Calculated properties

crystal & symmetry & system & functional & result & experimental value \\
\hline
InScGaAl2N5 & Cm & - & HISS & theoretical lowest direct band-gap energy E_dir 3.934 eV & - \\
Y2Si2Se7 & C2/m & - & HSE03 & theoretical lowest direct band-gap energy E_dir 1.682 eV & - \\
LaLuAl2O6 & P-3m1 & - & GGA-PBEsol & theoretical lowest direct band-gap energy E_dir 3.602 eV & - \\
TlSbF6 & R-3m & started as C2/m & DD-RSH-CAM & theoretical lowest direct band-gap energy E_dir 8.414 eV & - \\
PbZn3S4 & P-43m & on the lattice of HgZn3S4 & HSE & theoretical lowest direct band-gap energy E_dir 2.414 eV & - \\
HfOSe & P4/nmm & - & HSE & theoretical lowest direct band-gap energy E_dir 1.647 eV & - \\
double perovskite Ca2LaNbO6 & - & +1% uniaxial strain along [001], other dimensions held & r²SCAN & theoretical lowest direct band-gap energy E_dir 4.007 eV & - \\
Mg2SnSiN4 & I-42m & at 20 GPa & r²SCAN & theoretical lowest direct band-gap energy E_dir 3.064 eV & - \\
Cs2TaOI5 & I4mm & - & r²SCAN & theoretical lowest direct band-gap energy E_dir 1.383 eV & - \\
Ga3AlP3Sb & Amm2 & on the lattice of Ga3AlAs3Sb & SCAN & theoretical lowest direct band-gap energy E_dir 0.473 eV & - \\
Sr4Hf3O10 & I4/mmm & +1% biaxial strain in the (110) plane, other dimensions held & HSE & theoretical lowest direct band-gap energy E_dir 5.553 eV & - \\
4H-SiC & P63mc & +3.6% shear strain between [1-100] and [0001] & DD-r2SCANH & theoretical lowest direct band-gap energy E_dir 4.618 eV & unstrained SiC (cubic, F-43m): smallest direct gap 6.0 eV (300 K) \\
C & C2/m & - & r2SCANh & theoretical lowest direct band-gap energy E_dir 5.699 eV & C (diamond, Fd-3m): smallest direct gap 7.4 eV (300 K) \\
Te2O2I7F & P1 & - & rVV10 & theoretical lowest direct band-gap energy E_dir 1.236 eV & - \\
Sn3TeSe5 & R3 & - & optPBE-vdW & theoretical lowest direct band-gap energy E_dir 0.418 eV & - \\
Al2Te2BrI & Cm & - & DD-r2SCANH & theoretical lowest direct band-gap energy E_dir 3.596 eV & - \\
perovskite BiInO3 & Pna21 & - & HLE16 & theoretical lowest direct band-gap energy E_dir 3.808 eV & - \\
Ba2PbF6(100) surface & Immm & 8.6 Å film & HISS & theoretical lowest direct band-gap energy E_dir 6.864 eV & - \\
InGa2BAs4 & Pm & - & HISS & theoretical lowest direct band-gap energy E_dir 0.762 eV; directional harmonic mean hole mass ⟨1/m_h*⟩⁻¹ 0.144 m_e & - \\
MgZn4S4Te & R3m & - & HSEsol+SOC & theoretical lowest direct band-gap energy E_dir 0.818 eV & - \\
LaBrI2 & Cmcm & -3% biaxial strain in the (010) plane & B3PW91 & theoretical lowest direct band-gap energy E_dir 3.511 eV & - \\
Ga3AlP3As & Pmm2 & - & HSE & theoretical lowest direct band-gap energy E_dir 2.172 eV & - \\
AlGa3Se6 & P1 & - & GGA-PBEsol & theoretical lowest direct band-gap energy E_dir 1.071 eV & - \\
BaSr3Cl4I4 & I4mm & - & GGA-PBEsol & theoretical lowest direct band-gap energy E_dir 2.865 eV & - \\
Ba2WO5 & Pnma & +1.5% shear strain between [001] and [100] & HSE & theoretical lowest direct band-gap energy E_dir 4.352 eV; strain energy per atom 0.517 meV per atom; shear stress 0.730 GPa & unstrained Ba2WO5 (Pnma): band gap 3.9 eV (powder, UV-vis diffuse reflectance) \\
CdBiAsO5 & P-1 & -3% biaxial strain in the (001) plane & HSE & theoretical lowest direct band-gap energy E_dir 4.574 eV & - \\
HgCd2Te3 & Cm & on the lattice of HgZn2Te3 & r²SCAN & theoretical lowest direct band-gap energy E_dir 0.990 eV & - \\
C8H18N2Te4 & C2/m & - & ωB97X & theoretical lowest direct band-gap energy E_dir 5.402 eV & - \\
Cs2RbIrO6 & Fm-3m & - & SOGGA11-X & theoretical lowest direct band-gap energy E_dir 3.239 eV & - \\
Ge3SeTe2 & Pmmn & -1.2% uniaxial strain along [100] & BEEF-vdW & theoretical lowest direct band-gap energy E_dir 0.775 eV & - \\
PbSe(11-20) surface & P63/mmc & 4.2 Å film & sX-LDA & theoretical lowest direct band-gap energy E_dir 1.856 eV & bulk PbSe (rocksalt, Fm-3m): smallest direct gap 0.29 eV (300 K) \\
CuAgZnSiTe4 & I-4 & - & HISS & theoretical lowest direct band-gap energy E_dir 1.321 eV & - \\